Simulation summary

LaYO3 (lanthanum yttrium oxide) (space group #156), at 1.5 GPa by PET-MAD-S 1.6 (machine-learned potential) -> mean lattice thermal conductivity at 300 K 3.713 W/(m K), lattice thermal conductivity across the c axis at 300 K 3.826 W/(m K), lattice thermal conductivity along the c axis at 300 K 3.487 W/(m K), mean lattice thermal conductivity at 300 K with a single isotope of each element 3.714 W/(m K)
zinc blende beryllium telluride, at 1 GPa by PBEsol -> mean lattice thermal conductivity at 300 K 91.27 W/(m K), mean lattice thermal conductivity at 300 K with a single isotope of each element 185.5 W/(m K)
MgAl2O4 spinel (space group Fd-3m), -3% uniaxial strain along [001] by PET-OMAD-S (machine-learned potential) -> mean lattice thermal conductivity at 300 K 30.39 W/(m K), lattice thermal conductivity across the c axis at 300 K 30.15 W/(m K), lattice thermal conductivity along the c axis at 300 K 30.87 W/(m K), mean lattice thermal conductivity at 300 K with a single isotope of each element 30.74 W/(m K) [lab value: unstrained MgAl2O4 (Fd-3m): thermal conductivity = 15 W/(m K) (ceramic); unstrained MgAl2O4 (spinel, Fd-3m): thermal conductivity = 14.6 W/(m K) (300 K)]
ordered ZnTe0.25S0.75 (space group #215) by PET-MAD-S 1.6 (machine-learned potential) -> mean lattice thermal conductivity at 300 K 14.80 W/(m K), mean lattice thermal conductivity at 300 K with a single isotope of each element 15.81 W/(m K)
rock salt strontium selenide (space group #225), at 4 GPa by PET-OMat-S (machine-learned potential) -> mean lattice thermal conductivity at 300 K 20.93 W/(m K), mean lattice thermal conductivity at 300 K with a single isotope of each element 22.45 W/(m K)
CdZnSSe (space group #156) by PET-OMat-S (machine-learned potential) -> mean lattice thermal conductivity at 300 K 9.559 W/(m K), lattice thermal conductivity across the c axis at 300 K 10.00 W/(m K), lattice thermal conductivity along the c axis at 300 K 8.669 W/(m K), mean lattice thermal conductivity at 300 K with a single isotope of each element 9.950 W/(m K)
KYS2 (space group R-3m) by PET-OMat-S (machine-learned potential) -> mean lattice thermal conductivity at 300 K 4.239 W/(m K), lattice thermal conductivity across the c axis at 300 K 5.137 W/(m K), lattice thermal conductivity along the c axis at 300 K 2.442 W/(m K), mean lattice thermal conductivity at 300 K with a single isotope of each element 4.268 W/(m K)
antifluorite potassium selenide, at 4 GPa by PET-OMAD-S+D3(BJ) (machine-learned potential) -> mean lattice thermal conductivity at 300 K 5.043 W/(m K), mean lattice thermal conductivity at 300 K with a single isotope of each element 5.115 W/(m K)
SrMg2As2 (space group #164) by PET-OMat-S (machine-learned potential) -> mean lattice thermal conductivity at 300 K 5.807 W/(m K), lattice thermal conductivity across the c axis at 300 K 5.902 W/(m K), lattice thermal conductivity along the c axis at 300 K 5.618 W/(m K), mean lattice thermal conductivity at 300 K with a single isotope of each element 5.863 W/(m K)
BN (space group F-43m) by PBEsol -> mean lattice thermal conductivity at 300 K 888.2 W/(m K), mean lattice thermal conductivity at 300 K with a single isotope of each element 1874 W/(m K) [lab value: thermal conductivity = 760 W/(m K) (300 K)]
AlAs (aluminum arsenide), at 1 GPa by PBEsol -> mean lattice thermal conductivity at 300 K 74.22 W/(m K), mean lattice thermal conductivity at 300 K with a single isotope of each element 74.22 W/(m K) [lab value: AlAs (F-43m) at ambient pressure: thermal conductivity = 84 W/(m K) (bulk, approximate value)]
rock salt barium selenide (space group #225), at 4 GPa by PBEsol -> mean lattice thermal conductivity at 300 K 12.92 W/(m K), mean lattice thermal conductivity at 300 K with a single isotope of each element 13.25 W/(m K)
BaCu2S2 (space group #139), -1.5% biaxial strain in the (001) plane by PET-MAD-S 1.6 (machine-learned potential) -> mean lattice thermal conductivity at 300 K 1.923 W/(m K), lattice thermal conductivity across the c axis at 300 K 1.982 W/(m K), lattice thermal conductivity along the c axis at 300 K 1.804 W/(m K), mean lattice thermal conductivity at 300 K with a single isotope of each element 1.933 W/(m K) [lab value: unstrained BaCu2S2 (I4/mmm): thermal conductivity = 0.86 W/(m K) (polycrystal, 295 K, laser flash), thermal conductivity = 0.6 W/(m K) (polycrystal, 295 K, total thermal conductivity)]
3C-silicon carbide, +3.6% shear strain between [001] and [110] by PET-OMAD-S (machine-learned potential) -> mean lattice thermal conductivity at 300 K 467.7 W/(m K), mean lattice thermal conductivity at 300 K with a single isotope of each element 544.6 W/(m K) [lab value: unstrained SiC (β (cubic, 3C), F-43m): thermal conductivity = 5 W/(cm K)]
rock salt calcium sulfide, at 1 GPa by PET-OMAD-S (machine-learned potential) -> mean lattice thermal conductivity at 300 K 27.06 W/(m K), mean lattice thermal conductivity at 300 K with a single isotope of each element 28.76 W/(m K)
NaNbO2 (space group #194) by PET-MAD-S 1.6 (machine-learned potential) -> mean lattice thermal conductivity at 300 K 28.88 W/(m K), lattice thermal conductivity across the c axis at 300 K 38.39 W/(m K), lattice thermal conductivity along the c axis at 300 K 9.857 W/(m K), mean lattice thermal conductivity at 300 K with a single isotope of each element 28.90 W/(m K)
B6P (boron subphosphide) (space group #166), +1.2% biaxial strain in the (0001) plane by PET-OMat-S (machine-learned potential) -> mean lattice thermal conductivity at 300 K 160.6 W/(m K), lattice thermal conductivity across the c axis at 300 K 166.9 W/(m K), lattice thermal conductivity along the c axis at 300 K 148.0 W/(m K), mean lattice thermal conductivity at 300 K with a single isotope of each element 179.8 W/(m K) [lab value: unstrained B6P (R-3m): thermal conductivity = 0.38 W/(cm K) (polycrystal, 298 K, impure oligocrystalline sample); unstrained B6P (rhombohedral, R-3m): thermal conductivity = 0.38 W/(cm K); unstrained B6P (boron carbide type, R-3m): thermal conductivity = 38 W/(m K) (polycrystal, 300 K)]
α-aluminum fluoride (space group #167), -1.5% biaxial strain in the (0001) plane by PET-OMat-S (machine-learned potential) -> mean lattice thermal conductivity at 300 K 17.63 W/(m K), lattice thermal conductivity across the c axis at 300 K 15.70 W/(m K), lattice thermal conductivity along the c axis at 300 K 21.49 W/(m K), mean lattice thermal conductivity at 300 K with a single isotope of each element 17.63 W/(m K) [lab value: AlF3 (phase not stated): thermal conductivity = 0.31 W/(m K) (cross-plane, 0.194-0.544 um film on sapphire)]
TiSi2C3 (space group #119), +0.5% biaxial strain in the (001) plane by PET-OMAD-S (machine-learned potential) -> mean lattice thermal conductivity at 300 K 113.3 W/(m K), lattice thermal conductivity across the c axis at 300 K 138.7 W/(m K), mean lattice thermal conductivity at 300 K with a single isotope of each element 126.2 W/(m K)
CdTe (cadmium telluride), +0.5% biaxial strain in the (001) plane by PET-OMAD-S+D3(BJ) (machine-learned potential) -> mean lattice thermal conductivity at 300 K 6.056 W/(m K), lattice thermal conductivity across the c axis at 300 K 6.042 W/(m K), lattice thermal conductivity along the c axis at 300 K 6.083 W/(m K), mean lattice thermal conductivity at 300 K with a single isotope of each element 6.212 W/(m K) [lab value: unstrained CdTe (F-43m): thermal conductivity = 6.28 W/(m K) (lattice part), thermal conductivity = 0.06 W/(cm K) (298 K, approximate value)]
hexagonal zinc sulfide, +0.75% biaxial strain in the (0001) plane by PET-OMAD-S (machine-learned potential) -> mean lattice thermal conductivity at 300 K 38.26 W/(m K), lattice thermal conductivity across the c axis at 300 K 38.46 W/(m K), lattice thermal conductivity along the c axis at 300 K 37.86 W/(m K), mean lattice thermal conductivity at 300 K with a single isotope of each element 43.11 W/(m K) [lab value: unstrained ZnS (F-43m): thermal conductivity = 27 W/(m K) (m-ZnS grade); unstrained ZnS (wurtzite, P63mc): thermal conductivity = 27 W/(m K) (in the basal plane)]
fluorite-type barium fluoride, -2% biaxial strain in the (111) plane by PET-OMat-S (machine-learned potential) -> mean lattice thermal conductivity at 300 K 6.348 W/(m K), lattice thermal conductivity across the c axis at 300 K 6.599 W/(m K), lattice thermal conductivity along the c axis at 300 K 5.844 W/(m K), mean lattice thermal conductivity at 300 K with a single isotope of each element 6.363 W/(m K) [lab value: unstrained BaF2 (Fm-3m): thermal conductivity = 11.3 W/(m K) (single crystal, 303 K), thermal conductivity = 0.109 W/(cm K) (single crystal, 305 K); unstrained BaF2 (fluorite, Fm-3m): thermal conductivity = 11.72 W/(m K) (single crystal, 286 K)]
GaF3 (gallium fluoride) (space group #167) by PET-OMAD-S (machine-learned potential) -> mean lattice thermal conductivity at 300 K 8.660 W/(m K), lattice thermal conductivity across the c axis at 300 K 7.462 W/(m K), lattice thermal conductivity along the c axis at 300 K 11.05 W/(m K), mean lattice thermal conductivity at 300 K with a single isotope of each element 8.681 W/(m K)
spinel magnesium gallate by PET-MAD-S 1.6 (machine-learned potential) -> mean lattice thermal conductivity at 300 K 20.52 W/(m K), mean lattice thermal conductivity at 300 K with a single isotope of each element 20.79 W/(m K) [lab value: thermal conductivity = 16.26 W/(m K) (spinel, single crystal, 298 K)]
K4BeAs2 (space group #166) by PET-OMat-S (machine-learned potential) -> mean lattice thermal conductivity at 300 K 0.967 W/(m K), lattice thermal conductivity across the c axis at 300 K 0.996 W/(m K), lattice thermal conductivity along the c axis at 300 K 0.909 W/(m K), mean lattice thermal conductivity at 300 K with a single isotope of each element 0.968 W/(m K)
ordered Mg0.5Zn0.5O (space group #166), -0.75% biaxial strain in the (11-20) plane by PET-OMAD-S (machine-learned potential) -> mean lattice thermal conductivity at 300 K 10.77 W/(m K), lattice thermal conductivity across the c axis at 300 K 11.69 W/(m K), lattice thermal conductivity along the c axis at 300 K 8.930 W/(m K), mean lattice thermal conductivity at 300 K with a single isotope of each element 11.05 W/(m K)
zinc-blende BeSe (space group F-43m) by PET-OMAD-S+D3(BJ) (machine-learned potential) -> mean lattice thermal conductivity at 300 K 120.1 W/(m K), mean lattice thermal conductivity at 300 K with a single isotope of each element 260.2 W/(m K)
zinc blende boron phosphide (space group #216) by PET-MAD-S 1.6 (machine-learned potential) -> mean lattice thermal conductivity at 300 K 463.3 W/(m K), mean lattice thermal conductivity at 300 K with a single isotope of each element 511.2 W/(m K) [lab value: thermal conductivity = 350 W/(m K) (300 K)]
half-Heusler ScNiSb (space group F-43m), +0.75% biaxial strain in the (001) plane by PET-OMAD-S+D3(BJ) (machine-learned potential) -> mean lattice thermal conductivity at 300 K 14.72 W/(m K), lattice thermal conductivity across the c axis at 300 K 14.59 W/(m K), lattice thermal conductivity along the c axis at 300 K 14.98 W/(m K), mean lattice thermal conductivity at 300 K with a single isotope of each element 15.13 W/(m K) [lab value: unstrained ScNiSb (F-43m): thermal conductivity = 8.1 W/(m K) (295 K, measured total)]
MgZn3O4 (space group Pm-3m) by PET-MAD-S 1.6+D3(BJ) (machine-learned potential) -> mean lattice thermal conductivity at 300 K 16.39 W/(m K), mean lattice thermal conductivity at 300 K with a single isotope of each element 16.66 W/(m K)
Ga2AlN3 (space group P3m1) by PET-OMAD-S (machine-learned potential) -> mean lattice thermal conductivity at 300 K 122.1 W/(m K), lattice thermal conductivity across the c axis at 300 K 136.7 W/(m K), lattice thermal conductivity along the c axis at 300 K 92.94 W/(m K), mean lattice thermal conductivity at 300 K with a single isotope of each element 134.6 W/(m K)
ordered Ge0.5Si0.5C (space group #160), +3% biaxial strain in the (0001) plane by PET-OMAD-S+D3(BJ) (machine-learned potential) -> mean lattice thermal conductivity at 300 K 138.7 W/(m K), lattice thermal conductivity across the c axis at 300 K 157.8 W/(m K), lattice thermal conductivity along the c axis at 300 K 100.6 W/(m K), mean lattice thermal conductivity at 300 K with a single isotope of each element 179.9 W/(m K)